## beta-GaSe (P63/mmc)
QSGW with the vertex results
bandgap Eg (QSGW + vertex): 2.39 eV
minimum vertical gap Eg,dir at the vertex-corrected QSGW level: 2.39 eV
expt.: band gap = 2.0 eV, smallest direct gap = 1.97 eV (powder, diffuse reflectance)